First-principles data

Formula; Symmetry; System; Functional; Remark; Result; lab value
CNTaV; No. 44; -; PBEsol; -; bulk resistivity at room temperature 41 μΩ cm; -
Cd8S3SeTe4; P3m1; -; EV93; -; electron band mass 0.14 mₑ; -
Ta3W6Ti2Nb; Immm; -; PET-OMat-S (machine-learned potential); -; lowest optical phonon frequency at Γ (imaginary shown as negative) 98.39 cm⁻¹; -
AgCaF₆Pd; No. 15; -; r2SCAN; -; formation energy -2.3 eV per atom; -
I₈MnNa₃Tl₃; No. 166; -; r²SCAN+U+rVV10; -; "electric field gradient (EFG) V_zz at sodium nuclei 0.167 ×10²¹ V/m²; sodium electric field gradient (EFG) asymmetry parameter 0.36; Na quadrupolar coupling constant C_Q (absolute value) 0.421 MHz; maximum sodium nuclear quadrupole resonance (NQR) frequency 0.215 MHz; electric field gradient (EFG) V_zz at thallium nuclei -5.63 ×10²¹ V/m²; thallium electric field gradient (EFG) asymmetry parameter 0.59"; -
C₆NbSi₅; No. 156; -; r²SCAN+SOC; -; formation energy -0.2 eV per atom; -
LaNiZnGe2; I-4m2; -; SevenNet-l3i5 (machine-learned potential); -; volume per atom 19 Å^3/atom; -
CrNb5O6; P4/mmm; -; PBEsol; -; total magnetic moment per atom 0.0 Bohr magnetons per atom; -
scheelite-type lutetium orthovanadate; -; neutral O monovacancy (v_O), O-rich chemical potentials; r2SCAN; -; "formation energy before relaxation 5.69 eV; ΔM_tot 2 μ_B"; -
Tl2UOF5; I4mm; -; HSE06; -; max abs(m) in U atomic spheres 0.77 μ_B; -
CLaO; No. 12; O monovacancy (V_O), in the growth environment that most promotes this defect; r²SCAN with HSE06 band edges; further charges may be stable; E_form (E_F at midgap) -1.47 eV; -
CdCuO₃Zn; No. 164; -; r2SCAN; -; "density 7.527 g/cm³; mean distance to the closest neighbouring atom 2.169 Å; unit-cell parameter a 3.104 Å; length of lattice vector c 15.30 Å; Cu-site bond length averaged over the 6 nearest neighbours 2.136 Å"; -
hafnon (hafnium orthosilicate); -; -; PBEsol; -; "isotropic shear modulus μ (Hill approximation) 111.0 GPa; Young's modulus (Voigt–Reuss–Hill average) 287.8 GPa; elastic tensor component C11 441.3 GPa; elastic tensor component C12 73.41 GPa; elastic tensor component C13 152.9 GPa"; Young's modulus 297 GPa (powder, nanoindentation)
Ge₃La₈SbTe₄; No. 166; -; r²SCAN+rVV10; -; "orbital-resolved DOS at E_F for Te 5s (eV⁻¹ per Te atom) 0.001; orbital-resolved DOS at E_F for Te 5p (eV⁻¹ per Te atom) 0.039"; -
LaO₆PoRh; No. 149; -; PBEsol; doubtful; "mean high-frequency relative permittivity 12.57; n_∞ (orientational average) 3.545"; -
Ni₃Pt₂Ta₂; No. 12; -; r2SCAN; -; "elastic shear modulus 88.1 GPa; Young's modulus (Y) 237 GPa; Poisson ratio 0.35; density 15.9 g/cm³; bulk modulus under hydrostatic loading 254 GPa; A^U 1.5"; -
Hf₄N₂O₅; No. 108; -; PBEsol; -; calculated E_g 2.7 eV; -
FeGeNSr₂; No. 11; -; r2SCAN; -; total magnetic moment per atom 0.0 Bohr magnetons per atom; -
AsBaSe₃; No. 14; N replacing Se (N_Se), on the 4e position, fractional coordinates 0.13, 0.19, 0.95; r²SCAN+rVV10 with HSE06 band edges; -; "0–0 transition energy for electron capture starting from charge state 0 1.54 eV; reorganisation energy λ for electron capture by a centre of charge 0 0.64 eV; mean phonon energy E_ph for capture of an electron by the 0 charge state 26 meV; Huang–Rhys factor (lower bound) for electron capture in the 0 charge state 24.5; classical NMP barrier (e⁻ capture, initial charge state 0) 0.32 eV; emission maximum assuming radiative electron capture by a center of charge 0 0.90 eV"; -
L21 Au₂InNd; -; -; r2SCAN; -; "elastic shear modulus 18.9 GPa; Young's modulus (Y) 53.0 GPa; Poisson ratio 0.40; density 12.2 g/cm³; bulk modulus under hydrostatic loading 92.9 GPa; A^U 0.06"; -
BiCaO₆Ru; No. 163; T = 600 K; r2SCAN; -; "lattice thermal conductivity 2.6 W/m-K; isotopically pure lattice thermal conductivity 2.6 W/m-K; polycrystalline lattice thermal conductivity (100 nm grain size) 2.1 W/m-K; lattice contribution to the thermal diffusivity 0.93 mm²/s; constant-volume volumetric heat capacity ρc_v 2.82 MJ/(m³ K); heat-capacity-weighted phonon–phonon linewidth in per cent of frequency 3.6"; -
OSc₆; No. 162; (101̄0)-oriented surface, 2 Sc termination above Sc₂O; r2SCAN; -; work function φ 3.2 eV; -
BaH₂NiSb; No. 194; -; r2SCAN; -; calculated E_g 0.0 eV; -
CrN₁₂Sn₅Zn₅; No. 7; -; r2SCAN; -; calculated E_g 1.1 eV; -
Na2Tl2P2S6; C2/m; -; r²SCAN+rVV10; -; formation energy -0.7 eV per atom; -
Rb3K3CdBr8; R-3m; -; r²SCAN+rVV10; -; "conduction-band density-of-states effective mass 0.51 mₑ; electron effective density of states (Nc) at 300 K 9.1e+18 cm⁻³; energy separation between the two lowest conduction bands 1.71 eV; hole mass 13 mₑ; DOS effective mass m*_DOS (holes) 14 mₑ; valence-band effective DOS at 300 K 1.3e+21 cm⁻³"; -
Cs₂Pb₃; No. 15; -; r²SCAN shifted to the HSE06 gap; -; "linear absorption coefficient (direct transitions, 589 nm) 40 per μm; ideal solar cell efficiency for a 0.5 μm thick absorber with direct absorption only 1.7 %"; -
B₂Ir₂Sr; No. 70; -; r2SCAN; -; "rms displacement of B along the a axis at 298 K 0.084 Å; rms displacement u_rms of B along [010] at T = 298 K 0.072 Å; rms vibrational amplitude of boron in the c direction at 298 K 0.074 Å"; -
Ga₂O₉Y₄; No. 14; Mg replacing Y (Mg_Y), Wyckoff 4e, fractional coordinates (0.27, 0.1, 0.8), defect formation energy minimized over allowed chemical potentials; r²SCAN with HSE06 band edges; -; E_form (E_F at midgap) 0.79 eV; -
BaHo₂O₅Pd; No. 127; (110)-oriented surface, a half layer of Ba₂O₂ termination above Ho; r2SCAN; 4f levels left out; calculated surface electronic gap 2.08 eV; -
AlN; -; Zr migration by the vacancy mechanism, wurtzite, on Al's site, paired with a vacancy of Al, charge -2; RPA+ on r²SCAN's orbitals; this method missed its lab check; energy barrier for migration in three dimensions 3.06 eV; -
Se₈Sn₃Zr; No. 10; 2D form, thickness of 2 layers; HSE06+D3; -; cleavage energy E_cl 0.2 J m⁻²; -